Crystal	Symmetry	System	Functional	Remark	Result	experiment
Co<sub>2</sub>HfGa	P4/mmm	-	DFT-r2SCAN	-	per-atom electron population of the occupied Ga(4p) states 2.5; band center ε_4p − E<sub>F</sub> of occupied Ga states -3.59 eV	-
Y<sub>2</sub>CuAu<sub>3</sub>Ga<sub>4</sub>	P-4m2	-	DFT-r2SCAN	-	V/N 19 Å3/atom	-
AuInO<sub>2</sub> (0001) surface	P6<sub>3</sub>/mmc	-	RPBE	-	RPBE-calculated nitrogen adsorption energy ΔE_N* 2.14 eV	-
A15 V<sub>3</sub>Ir	Pm-3n	under biaxial strain of +1.2% in the (111) plane	r2SCAN+D3(BJ)	-	V/N 13 Å3/atom	unstrained V3Ir (Pm-3n): volume 13.70 Å³/atom (diffraction)
Eu(H<sub>2</sub>SO<sub>4</sub>)<sub>2</sub>(HSO<sub>4</sub>)<sub>2</sub>	P-1	-	r2SCAN+rVV10	-	electron effective mass 0.58 m₀	-
BaSm2CuO5	Pnma	-	r2SCAN+U	-	mean atomic spin moment of copper including its induced spin density 1 μB	-
aluminium phosphate (AlPO<sub>4</sub>)	P6<sub>3</sub>mc	-	DFT-r2SCAN	-	modulus of hydrostatic compression 130 GPa	AlPO4 (phase not stated): bulk modulus 36 GPa
C<sub>6</sub>H<sub>14</sub>O<sub>5</sub>	C2	under 6 GPa	HSE06+D3(BJ)	without LO-TO splitting	highest Γ-point phonon frequency 3382 cm^-1	-
Ba2Mg2Al15	R-3m	-	DFT-r2SCAN	-	electron population outside the atomic regions per formula unit 0.04	-
AlS	C2/m	-	r2SCAN+rVV10 shifted to the HSE06 gap	-	refractive index at 589 nm at 41° to the c axis 2.33; refractive index for 589 nm light polarised parallel to the b-axis 2.39; refractive index at 589 nm in a direction 12° from the a axis 2.42	-
Ba<sub>2</sub>SiO<sub>2</sub>S<sub>2</sub>	P2<sub>1</sub>/m	Cl at the S position (5-fold site), on 1 of 8 sublattice sites	DFT (LDA)	doubtful: it includes the strain energy of another functional's geometry	substitutional energy 1.0 eV	-
TiNb<sub>2</sub>Mo	Immm	-	DFT-r2SCAN	-	ΔH<sub>f</sub> -0.1 eV atom⁻¹	-
Sr<sub>3</sub>Au<sub>2</sub>In	P4/mmm	-	DFT-r2SCAN	-	C<sub>abs</sub>/V of a small sphere in water (400–700 nm) 38 μm²/μm³; C<sub>abs</sub>/V of a small sphere in water (700–1350 nm) 7.1 μm²/μm³	-
YMn2B6	Immm	-	DFT-r2SCAN	-	shear modulus 179 GPa; Young's modulus (Y) 416 GPa	-
CsKBa<sub>2</sub>I<sub>6</sub>	R3	-	r2SCAN+rVV10	-	avg. Bader vol. (Cs) 41.1 Å3; avg. Bader vol. (K) 23.7 Å3; avg. Bader vol. (Ba) 29.8 Å3; avg. Bader vol. (I) 61.2 Å3	-
BaZrNb<sub>2</sub>O<sub>8</sub>	P-3m1	-	DFT-r2SCAN	-	mean Bader charge on barium atoms 1.67 e; mean Bader charge on zirconium atoms 2.75 e; mean Bader charge on niobium atoms 2.71 e; mean Bader charge on oxygen atoms -1.23 e	-
Ti<sub>12</sub>CoGa<sub>3</sub>	Pmm2	-	DFT-r2SCAN	-	DOS at E<sub>F</sub> 0.99 per eV per atom	-
Sc<sub>2</sub>Ir<sub>3</sub>Zn	P-3m1	-	DFT-r2SCAN	-	second-order elastic constant C<sub>11</sub> 307 GPa; second-order elastic constant C<sub>12</sub> 137 GPa; second-order elastic constant C<sub>13</sub> 127 GPa; second-order elastic constant C<sub>33</sub> 314 GPa; second-order elastic constant C<sub>44</sub> 70.0 GPa; second-order elastic constant C<sub>14</sub> -15.9 GPa	-
Fe5CoSi2	P-4m2	-	DFT-r2SCAN	-	net magnetic moment μ 1.5 μB/atom	-
Bi<sub>2</sub>MgMnO<sub>6</sub>	P2<sub>1</sub>/c	-	DFT-r2SCAN	-	shear modulus 71 GPa; Young's modulus (Y) 179 GPa	-
YTiO<sub>3</sub>F	C2/m	negative charge carriers (e⁻)	HSE06+SOC	The electrons are so heavy that they may hop rather than move in bands, which the calculation assumes	Seebeck coefficient (1e+18 cm⁻³ doping, 300 K) -743 uV/K; Seebeck coefficient (1e+19 cm⁻³ doping, 300 K) -544 uV/K; Seebeck coefficient (1e+20 cm⁻³ doping, 300 K) -345 uV/K; Seebeck coefficient (1e+21 cm⁻³ doping, 300 K) -141 uV/K	-
gallium iodate (Ga(IO<sub>3</sub>)<sub>3</sub>)	P6<sub>3</sub>	(11-20) surface, terminated by a half-occupied layer of Ga over O	DFT-r2SCAN	-	occupied surface-state energy relative to the VBM 0.49 eV; unoccupied surface-state position below the conduction band edge 0.18 eV; direction-averaged surface stress (tensile positive) -0.2 N/m	-
ScZr2Sb2	P4/mbm	-	DFT-r2SCAN	-	bulk modulus 100 GPa	-
Ca<sub>4</sub>Au	Pm-3m	-	SCAN	-	N(E) within ~0.2 eV of E<sub>F</sub> 1.002 states/eV per atom	-
Ba<sub>2</sub>LaMnSe<sub>5</sub>	Cmc2<sub>1</sub>	-	r2SCAN+rVV10	-	avg. Bader vol. (Ba) 27.0 Å3; avg. Bader vol. (La) 22.2 Å3; avg. Bader vol. (Mn) 13.9 Å3; avg. Bader vol. (Se) 36.2 Å3	-
Mg2NbRh3	P4/mmm	-	DFT-r2SCAN	-	Im ε<sub>inter</sub> at ħω = 3 eV 17; Im ε<sub>inter</sub> at ħω = 5 eV 9.1	-
Rh<sub>5</sub>Pt<sub>2</sub>	I4/mmm	-	Ziman's formula (on r2SCAN's electron-phonon coupling, with PBEsol's spin-orbit correction)	-	temperature coefficient of the phonon-limited resistivity at 300 K (r2SCAN, with any spin-orbit correction) 0.365 % per K	-
Cr<sub>2</sub>ZnC	P6<sub>3</sub>/mmc	-	DFT-r2SCAN	-	avg. Bader vol. (Cr) 10.0 Å3; avg. Bader vol. (Zn) 15.6 Å3; avg. Bader vol. (C) 9.5 Å3	-
ZnS0.9375Te0.0625/Ge on AlAs0.25P0.75(110)	-	-	HSE06+SOC	this method failed a lab check: barrier for electrons	conduction band offset E<sub>c</sub>(Ge) − E<sub>c</sub>(ZnS<sub>0.9375</sub>Te<sub>0.0625</sub>) -0.246 eV	-
P21/c HfO2(10-1) on Pmc21 ScAlN2(110) [wurtzite (10-10)]	-	-	r2SCAN+rVV10 with HSE06 band edges	-	valence band offset E<sub>v</sub>(HfO<sub>2</sub>) − E<sub>v</sub>(ScAlN<sub>2</sub>) -1.39 eV; conduction band offset E<sub>c</sub>(HfO<sub>2</sub>) − E<sub>c</sub>(ScAlN<sub>2</sub>) 0.0662 eV	-
C<sub>16</sub>H<sub>17</sub>NO<sub>2</sub>	P-1	-	r2SCAN+rVV10	-	electron effective mass 7.90 m₀	-
NiTaO<sub>4</sub>	I4<sub>1</sub>md	-	DFT-r2SCAN	-	Curie temperature 303 K; T<sub>MFA</sub> 473 K; Curie-Weiss temperature θ<sub>CW</sub> 473 K; spin wave (SW) bandwidth W<sub>SW</sub> 481 meV; spin-wave stiffness constant D 527 meV Å²; exchange stiffness constant A<sub>ex</sub> 3.3 pJ/m	-